Q: What does r2SCAN+rVV10 give for P63/mmc BN(0001) on R-3m RbErO2(0001)?
A: The W_sep is 0.19 J/m^2, the closest atomic contact across the interface is 3.68 Å and the potential step due to the interface dipole is 0.31 eV.

Q: What does r2SCAN give for the (010) surface plane of orthorhombic W₂AlB₂ (Cmmm)?
A: The surface formation energy is 2.4 J/m^2.

Q: What does PBEsol0 give for Ca2HfSnO6 (C2/m) (on the lattice of Sr2HfSnO6)?
A: The calculated band-gap energy is 6.0 eV.

Q: What does r2SCAN+rVV10 give for rhombohedral NaTlCl₃ (R3)?
A: The V/N is 27 Å³ per atom.

Task: estimate the B1WC result for orthorhombic LuVAsO (Pmma).
Answer: magnetic moment per atom 0.0 μ_B/atom

In experiments on SnS (Pnma), a = 11.19, b = 3.98, c = 4.33 Å (295 K, synchrotron powder XRD, on the paper's own axes). In experiments on unstrained SnS (orthorhombic, Pnma), the density is 5.2 g/cm³.
Q: What does r2SCAN give for alpha-SnS (-1% biaxial strain in the (100) plane)?
A: The cell length a is 11.47 Å, the lattice constant b is 3.919 Å, the cell parameter along the c axis is 4.501 Å, the density is 4.950 g cm⁻³, the average nearest-neighbor distance is 2.634 Å and the minimum first-shell distance around S is 2.634 Å.

Q: What does r2SCAN give for tetragonal HfGa₂Ge (I4/mmm)?
A: The first-neighbor distance r(Ga–Ga) is 2.71 Å and the NN Hf–Ge separation is 2.71 Å.

Q: What does HSE06 give for cubic Ta₃Se (Pm3̄n)?
A: The frequency of the lowest Γ-point optical mode (negative values denote imaginary frequencies) is 78.23 cm-1.

Task: estimate the r2SCAN+rVV10 result for monoclinic CsCu₃TiSe₄ (P2₁/m).
Answer: calculated band-gap energy 1.4 eV

In the lab, unstrained Ga2Te3 (sphalerite, F-43m) shows a band gap of 1.35 eV (298 K).
Q: What does LDA give for tetragonal Ga₂Te₃ (I4₁md) (on the lattice of Al2Te3)?
A: The calculated band-gap energy is 0.8 eV.

Task: estimate the r2SCAN+U+rVV10 result for trigonal Mn₃SeI₇ (P3m1).
Answer: saturation magnetization 0.40 T and degree of spin polarisation at the Fermi energy 100 %

Q: What does r2SCAN+rVV10 give for tetragonal YBi₂O₆ (I4/mmm)?
A: The calculated band-gap energy is 0.0 eV.

Task: estimate the r2SCAN+rVV10 result for triclinic C₁₅H₂₀Cl₂SiZr (P1̄).
Answer: electron effective mass 24.00 m0

Q: What does r2SCAN+rVV10 with HSE06 band edges give for a Cl atom occupying an O lattice site (Cl_{O}) in monoclinic V₂O₃(SeO₃)₂ (P2₁/c) (site 4e at 0.06 0.54 0.84, in the growth that favours it most) (remark: further charges may be stable)?
A: The formation energy for EF in the middle of the band gap is 0.79 eV.

Q: What does MACE-MPA-0 (machine-learned potential) give for FeAl3 (P42/mnm)?
A: The frequency of the lowest Γ-point optical mode (negative values denote imaginary frequencies) is 90.20 cm-1.

Q: What does r2SCAN give for monoclinic CuBS₂ (P2₁)?
A: The average QTAIM atomic volume of Cu is 13.0 Å³, the average QTAIM atomic volume of B is 4.3 Å³ and the average QTAIM atomic volume of S is 22.9 Å³.